First-principles data

Task: estimate the r2SCAN+rVV10 result for tetragonal Rb2HfBr6 (I4/m).
Answer: ω_max(Γ) without LO-TO splitting 210 cm⁻¹, phonon frequency ω of the strongest Raman-active mode with 120 < ω < 400 cm⁻¹ 210 cm⁻¹, dS/dΩ of the strongest Raman line within 120–400 cm⁻¹ 240.2 10⁻⁹ per cm and steradian, total Raman efficiency S_tot in the 120–400 cm⁻¹ window without LO lines 240.7 10⁻⁹ per cm and steradian and peak area of the strongest Raman mode in the 120–400 cm⁻¹ region normalized to the area of the entire spectrum 34 %

Q: What does DFT (r2SCAN) give for monoclinic MgZrTa2O8 (C2/c)?
A: The ω_max(Γ) without LO-TO splitting is 847 cm⁻¹, the phonon frequency ω of the strongest Raman-active mode with 700 < ω < 1400 cm⁻¹ is 847 cm⁻¹, the dS/dΩ of the strongest Raman line within 700–1400 cm⁻¹ is 82.3 10⁻⁹ per cm and steradian, the total Raman efficiency S_tot in the 700–1400 cm⁻¹ window without LO lines is 89.7 10⁻⁹ per cm and steradian and the peak area of the strongest Raman mode in the 700–1400 cm⁻¹ region normalized to the area of the entire spectrum is 9 %.

Q: What does DFT (r2SCAN) give for lanthanum zirconate pyrochlore?
A: The ω_max(Γ) without LO-TO splitting is 737 cm⁻¹, the phonon frequency ω of the strongest Raman-active mode with 120 < ω < 400 cm⁻¹ is 293 cm⁻¹, the dS/dΩ of the strongest Raman line within 120–400 cm⁻¹ is 366.4 10⁻⁹ per cm and steradian, the total Raman efficiency S_tot in the 120–400 cm⁻¹ window without LO lines is 479.3 10⁻⁹ per cm and steradian and the peak area of the strongest Raman mode in the 120–400 cm⁻¹ region normalized to the area of the entire spectrum is 65 %.

Q: What does r2SCAN+rVV10 give for Al2PBr3 (P21/m)?
A: The ω_max(Γ) without LO-TO splitting is 529 cm⁻¹, the phonon frequency ω of the strongest Raman-active mode with 120 < ω < 400 cm⁻¹ is 144 cm⁻¹, the dS/dΩ of the strongest Raman line within 120–400 cm⁻¹ is 358.2 10⁻⁹ per cm and steradian, the total Raman efficiency S_tot in the 120–400 cm⁻¹ window without LO lines is 769.1 10⁻⁹ per cm and steradian and the peak area of the strongest Raman mode in the 120–400 cm⁻¹ region normalized to the area of the entire spectrum is 30 %.

Q: What does DFT (r2SCAN) give for NaTaWO6 (R3)?
A: The ω_max(Γ) without LO-TO splitting is 1014 cm⁻¹, the phonon frequency ω of the strongest Raman-active mode with 120 < ω < 400 cm⁻¹ is 172 cm⁻¹, the dS/dΩ of the strongest Raman line within 120–400 cm⁻¹ is 3153.5 10⁻⁹ per cm and steradian, the total Raman efficiency S_tot in the 120–400 cm⁻¹ window without LO lines is 10038.6 10⁻⁹ per cm and steradian and the peak area of the strongest Raman mode in the 120–400 cm⁻¹ region normalized to the area of the entire spectrum is 19 %.

Q: What does DFT (r2SCAN) give for tetragonal CsIn4As2 (I4/mmm)?
A: The ω_max(Γ) without LO-TO splitting is 215 cm⁻¹, the minimum optical vibrational frequency is 21 cm⁻¹ and the in-phase vibration frequency of Cs and its periodic replicas is 32 cm⁻¹.

Q: What does DFT (r2SCAN) give for KNa(NO2)2 (C2/m)?
A: The ω_max(Γ) without LO-TO splitting is 1362 cm⁻¹, the frequency ω of the phonon with the highest infrared intensity is 1249 cm⁻¹, the fraction of the total IR intensity in the strongest line is 79 %, the integrated intensity of the strongest infrared band is 1991 km/mol per formula unit and the volume-normalized sum of all IR mode intensities is 20.24 km/mol per Å³.

Task: estimate the r2SCAN+rVV10 result for Cs2PdBr4 (P4/mmm).
Answer: ω_max(Γ) without LO-TO splitting 242 cm⁻¹, Raman efficiency of the most intense line above 50 cm⁻¹ 250.0 10⁻⁹ per cm and steradian, total Raman scattering efficiency above 50 cm⁻¹ (excluding LO modes) 680.6 10⁻⁹ per cm and steradian and integrated intensity of the strongest Raman peak relative to the total above 50 cm⁻¹ (LO modes excluded) 37 %

Q: What does r2SCAN+rVV10 give for trigonal Cs2TiF6 (caesium hexafluorotitanate) (P-3m1)?
A: The ω_max(Γ) without LO-TO splitting is 594 cm⁻¹, the phonon frequency ω of the strongest Raman-active mode with 120 < ω < 400 cm⁻¹ is 281 cm⁻¹, the dS/dΩ of the strongest Raman line within 120–400 cm⁻¹ is 37.4 10⁻⁹ per cm and steradian, the total Raman efficiency S_tot in the 120–400 cm⁻¹ window without LO lines is 49.2 10⁻⁹ per cm and steradian and the peak area of the strongest Raman mode in the 120–400 cm⁻¹ region normalized to the area of the entire spectrum is 30 %.

Task: estimate the DFT (r2SCAN) result for tetragonal Li2PtSi2 (I41/amd).
Answer: ω_max(Γ) without LO-TO splitting 534 cm⁻¹, minimum optical vibrational frequency 87 cm⁻¹ and RMS phonon frequency 310 cm⁻¹

Q: What does r2SCAN+rVV10 give for orthorhombic SnClF (tin(II) chloride fluoride) (Pnma)?
A: The ω_max(Γ) without LO-TO splitting is 327 cm⁻¹.

Task: estimate the r2SCAN+rVV10 result for monoclinic AlBr3 (aluminum tribromide) (C2/m).
Answer: ω_max(Γ) without LO-TO splitting 375 cm⁻¹, phonon frequency ω of the strongest Raman-active mode with 120 < ω < 400 cm⁻¹ 187 cm⁻¹, dS/dΩ of the strongest Raman line within 120–400 cm⁻¹ 305.5 10⁻⁹ per cm and steradian, total Raman efficiency S_tot in the 120–400 cm⁻¹ window without LO lines 333.1 10⁻⁹ per cm and steradian and peak area of the strongest Raman mode in the 120–400 cm⁻¹ region normalized to the area of the entire spectrum 76 %

Task: estimate the DFT (r2SCAN) result for monoclinic BaN2 (barium pernitride) (C2/c).
Answer: ω_max(Γ) without LO-TO splitting 1609 cm⁻¹, minimum optical vibrational frequency 88 cm⁻¹ and RMS phonon frequency 562 cm⁻¹

Task: estimate the r2SCAN+rVV10 result for orthorhombic CsKPtP2 (Cmcm).
Answer: ω_max(Γ) without LO-TO splitting 510 cm⁻¹, ν (strongest Raman line) 256 cm⁻¹, Raman efficiency of the most intense line above 50 cm⁻¹ 4265.9 10⁻⁹ per cm and steradian, total Raman scattering efficiency above 50 cm⁻¹ (excluding LO modes) 10346.2 10⁻⁹ per cm and steradian and integrated intensity of the strongest Raman mode normalized to the total spectral area 41 %

Q: What does DFT (r2SCAN) give for tetragonal Li2PtP2 (P4/mbm)?
A: The ω_max(Γ) without LO-TO splitting is 488 cm⁻¹ and the minimum optical vibrational frequency is -239 cm⁻¹.

Task: estimate the DFT (r2SCAN) result for PuNi3-type YIr3.
Answer: ω_max(Γ) without LO-TO splitting 235 cm⁻¹, minimum optical vibrational frequency 16 cm⁻¹ and in-phase vibration frequency of Y and its periodic replicas 143 cm⁻¹

Q: What does DFT (r2SCAN) give for SrVO3F (Pnma)?
A: The ω_max(Γ) without LO-TO splitting is 1008 cm⁻¹, the phonon frequency ω of the strongest Raman-active mode with 120 < ω < 400 cm⁻¹ is 152 cm⁻¹, the dS/dΩ of the strongest Raman line within 120–400 cm⁻¹ is 576.5 10⁻⁹ per cm and steradian, the total Raman efficiency S_tot in the 120–400 cm⁻¹ window without LO lines is 1296.0 10⁻⁹ per cm and steradian and the peak area of the strongest Raman mode in the 120–400 cm⁻¹ region normalized to the area of the entire spectrum is 24 %.

Task: estimate the DFT (r2SCAN) result for hexagonal ZnTi3N2 (P63/mmc).
Answer: ω_max(Γ) without LO-TO splitting 592 cm⁻¹, minimum optical vibrational frequency 67 cm⁻¹ and RMS phonon frequency 363 cm⁻¹

Q: What does r2SCAN+rVV10 give for tetragonal TlReO4 (thallium(I) perrhenate) (I41/a)?
A: The ω_max(Γ) without LO-TO splitting is 985 cm⁻¹, the phonon frequency ω of the strongest Raman-active mode with 700 < ω < 1400 cm⁻¹ is 983 cm⁻¹, the dS/dΩ of the strongest Raman line within 700–1400 cm⁻¹ is 1056.7 10⁻⁹ per cm and steradian, the total Raman efficiency S_tot in the 700–1400 cm⁻¹ window without LO lines is 1271.7 10⁻⁹ per cm and steradian and the peak area of the strongest Raman mode in the 700–1400 cm⁻¹ region normalized to the area of the entire spectrum is 55 %.

Q: What does r2SCAN+rVV10 give for orthorhombic LaSbF6 (Amm2)?
A: The ω_max(Γ) without LO-TO splitting is 502 cm⁻¹.

Task: estimate the DFT (r2SCAN) result for hexagonal LuRu3Si2 (P6/mmm).
Answer: ω_max(Γ) without LO-TO splitting 454 cm⁻¹, minimum optical vibrational frequency 62 cm⁻¹ and in-phase vibration frequency of Lu and its periodic replicas 70 cm⁻¹

Q: What does r2SCAN+rVV10 give for rhombohedral LiRaF3 (R-3m)?
A: The ω_max(Γ) without LO-TO splitting is 539 cm⁻¹, the frequency ω of the phonon with the highest infrared intensity is 416 cm⁻¹, the fraction of the total IR intensity in the strongest line is 33 %, the integrated intensity of the strongest infrared band is 457 km/mol per formula unit and the volume-normalized sum of all IR mode intensities is 20.63 km/mol per Å³.

Task: estimate the DFT (r2SCAN) result for rhombohedral LiNb3P4 (R3m).
Answer: ω_max(Γ) without LO-TO splitting 386 cm⁻¹, minimum optical vibrational frequency 84 cm⁻¹ and RMS phonon frequency 249 cm⁻¹

Task: estimate the DFT (r2SCAN) result for KRu2P2 (I4/mmm).
Answer: ω_max(Γ) without LO-TO splitting 379 cm⁻¹, minimum optical vibrational frequency 95 cm⁻¹ and in-phase vibration frequency of K and its periodic replicas 103 cm⁻¹

Task: estimate the DFT (r2SCAN) result for tetragonal Na2MgGeO4 (I-4).
Answer: ω_max(Γ) without LO-TO splitting 761 cm⁻¹, ν (strongest Raman line) 761 cm⁻¹, Raman efficiency of the most intense line above 50 cm⁻¹ 53.5 10⁻⁹ per cm and steradian, total Raman scattering efficiency above 50 cm⁻¹ (excluding LO modes) 110.8 10⁻⁹ per cm and steradian and integrated intensity of the strongest Raman peak relative to the total above 50 cm⁻¹ (LO modes excluded) 48 %

Task: estimate the r2SCAN+rVV10 result for trigonal Tl2SnF6 (P-3m1).
Answer: ω_max(Γ) without LO-TO splitting 558 cm⁻¹, phonon frequency ω of the strongest Raman-active mode with 120 < ω < 400 cm⁻¹ 214 cm⁻¹, dS/dΩ of the strongest Raman line within 120–400 cm⁻¹ 24.6 10⁻⁹ per cm and steradian, total Raman efficiency S_tot in the 120–400 cm⁻¹ window without LO lines 27.0 10⁻⁹ per cm and steradian and peak area of the strongest Raman mode in the 120–400 cm⁻¹ region normalized to the area of the entire spectrum 12 %

Q: What does DFT (r2SCAN) give for tetragonal KBiOF2 (P4/nmm)?
A: The ω_max(Γ) without LO-TO splitting is 576 cm⁻¹, the phonon frequency ω of the strongest Raman-active mode with 120 < ω < 400 cm⁻¹ is 148 cm⁻¹, the dS/dΩ of the strongest Raman line within 120–400 cm⁻¹ is 63.5 10⁻⁹ per cm and steradian, the total Raman efficiency S_tot in the 120–400 cm⁻¹ window without LO lines is 185.6 10⁻⁹ per cm and steradian and the peak area of the strongest Raman mode in the 120–400 cm⁻¹ region normalized to the area of the entire spectrum is 32 %.

Q: What does DFT (r2SCAN) give for hexagonal ordered NaZnAs0.5P0.5 (P-6m2)?
A: The ω_max(Γ) without LO-TO splitting is 311 cm⁻¹, the ν (strongest Raman line) is 280 cm⁻¹, the Raman efficiency of the most intense line above 50 cm⁻¹ is 527.6 10⁻⁹ per cm and steradian, the total Raman scattering efficiency above 50 cm⁻¹ (excluding LO modes) is 652.7 10⁻⁹ per cm and steradian and the integrated intensity of the strongest Raman peak relative to the total above 50 cm⁻¹ (LO modes excluded) is 81 %.

Q: What does DFT (r2SCAN) give for tetragonal KIrH4 (P4/mmm)?
A: The ω_max(Γ) without LO-TO splitting is 2126 cm⁻¹ and the minimum optical vibrational frequency is -692 cm⁻¹.

Q: What does DFT (r2SCAN) give for Tm2PdSi3 (P6/mmm)?
A: The ω_max(Γ) without LO-TO splitting is 492 cm⁻¹, the minimum optical vibrational frequency is 85 cm⁻¹ and the RMS phonon frequency is 246 cm⁻¹.

Task: estimate the r2SCAN+rVV10 result for orthorhombic silicon diselenide (Ibam).
Answer: ω_max(Γ) without LO-TO splitting 505 cm⁻¹, ν (strongest Raman line) 244 cm⁻¹, Raman efficiency of the most intense line above 50 cm⁻¹ 1784.7 10⁻⁹ per cm and steradian, total Raman scattering efficiency above 50 cm⁻¹ (excluding LO modes) 3441.1 10⁻⁹ per cm and steradian and integrated intensity of the strongest Raman peak relative to the total above 50 cm⁻¹ (LO modes excluded) 52 %
In the lab, it shows a highest zone-centre phonon of 515 cm⁻¹ (bulk chain structure of edge-sharing tetrahedra, Raman).

Task: estimate the r2SCAN+rVV10 result for orthorhombic WO2F2 (tungsten difluoride dioxide) (Cmcm).
Answer: ω_max(Γ) without LO-TO splitting 834 cm⁻¹, phonon frequency ω of the strongest Raman-active mode with 120 < ω < 400 cm⁻¹ 327 cm⁻¹, dS/dΩ of the strongest Raman line within 120–400 cm⁻¹ 534.6 10⁻⁹ per cm and steradian, total Raman efficiency S_tot in the 120–400 cm⁻¹ window without LO lines 1163.8 10⁻⁹ per cm and steradian and peak area of the strongest Raman mode in the 120–400 cm⁻¹ region normalized to the area of the entire spectrum 11 %